Calculated properties

NbV2In3 (space group C2/m) by r²SCAN -> calculated band gap 0.0 eV
In₃AuPd (space group P2/m), 1 + 1 superlattice by optB88-vdW -> calculated band gap 0.0 eV
Ag₃ScCa₂ (space group P4/mmm) by r²SCAN -> calculated band gap 0.0 eV
Sr4ZrPb3O12 (space group P-1), -0.8% biaxial strain in the (010) plane by r2SCAN+SOC -> calculated band gap 1.8 eV
CuNiS₂ (space group P4̄m2) by HISS -> calculated band gap 0.0 eV
La₂SrSe₄ (space group Fd3̄m) by PBEsol -> calculated band gap 2.2 eV
(Nb₀.₆₂₅Mo₀.₃₇₅)₂O₅ (space group C2/c), random solid solution by HSE06 -> calculated band gap 0.9 eV
C₁₄H₁₆N₂O₆Zn (space group P2₁/c) by HSE06 -> calculated band gap 4.8 eV
Lu₄S (space group R3̄m) by optB88-vdW (remark: doubtful: the cell isn't fully relaxed) -> calculated band gap 0.0 eV
NaNiSO₄F (space group C2/c) by r2SCAN+U -> calculated band gap 4.5 eV
CdBa₂AsP (space group Cmc2₁) by HSEsol -> calculated band gap 1.1 eV
cristobalite-like BPO₄ by HSE06 -> calculated band gap 9.5 eV
Cu₂SBr (space group I4̄2d) by HSE06 -> calculated band gap 0.0 eV
NaHfO(AsO4) (space group C2/c) by HSE06 -> calculated band gap 5.0 eV
PbTlLiCl₄ (space group P2₁/m) by HSE06 -> calculated band gap 4.5 eV
NbScO₄ (space group C2/m) by r²SCAN -> calculated band gap 3.7 eV; vs experimental value: NbScO4 (monoclinic wolframite-type, P2/c): band gap 4.8 eV (powder, UV-vis diffuse reflectance)
Co₂Cs₃F₉ (space group C2/c) by HSE06 -> calculated band gap 4.0 eV
NbS₂Cl₂ (space group C2/m), on the r2SCAN+rVV10 structure by CAM-B3LYP -> calculated band gap 5.3 eV; vs experimental value: band gap 1.89 eV (single crystal, 298 K, indirect, optical absorption)
CuSiO3 (space group Pmma), +1% biaxial strain in the (001) plane by LDA (remark: not the ground state; doubtful: the gap is so narrow that the bands may be crossed or inverted) -> calculated band gap 0.0 eV; vs experimental value: unstrained CuSiO3 (dehydrated dioptase, R-3): band gap 3.52 eV (powder, 300 K, UV-VIS reflectance)
AmBrCl (space group Pnma) by HSE06 -> calculated band gap 2.3 eV
Ta₂Se (space group P4/nmm), -3% biaxial strain in the (001) plane, other dimensions held by r2SCAN+D3(BJ) -> calculated band gap 0.0 eV; vs experimental value: unstrained Ta2Se (P4/nmm): band gap 0 eV (a metal, no gap)
La₄SrTe₅ (space group I4/mmm) by HSE06 -> calculated band gap 0.0 eV
Sc₂Sm₂BaO₇ (space group P4₂/mnm) by r²SCAN (remark: 4f levels left out) -> calculated band gap 4.1 eV
Al₄OsFe (space group Pmc2₁) by HSE06 -> calculated band gap 0.0 eV
C₆H₈N₂O₃ (space group C2/c), at 6 GPa by HLE17 -> calculated band gap 3.4 eV
Hg₂AsI₂ (space group P1̄), at 2 GPa by r2SCAN+D3(BJ) -> calculated band gap 1.4 eV
MnAuCsTe₂ (space group Cmme), on the lattice of CsAuHgTe2 by PBEsol+DMFT -> calculated band gap 2.0 eV
MoSe₆ICl₆ (space group P1̄) by HSE06 -> calculated band gap 0.9 eV
In₂AlSe₂P₂ (space group C2/m) by HSE03 -> calculated band gap 0.0 eV
ordered Sc₀.₅In₀.₅N (space group P4/nmm), -0.75% biaxial strain in the (001) plane by TPSSh -> calculated band gap 1.2 eV
In₃Ru₂La₂ (space group P1̄) by r²SCAN -> calculated band gap 0.0 eV
CoGeO₃ (space group R3̄) by HSE06 -> calculated band gap 3.9 eV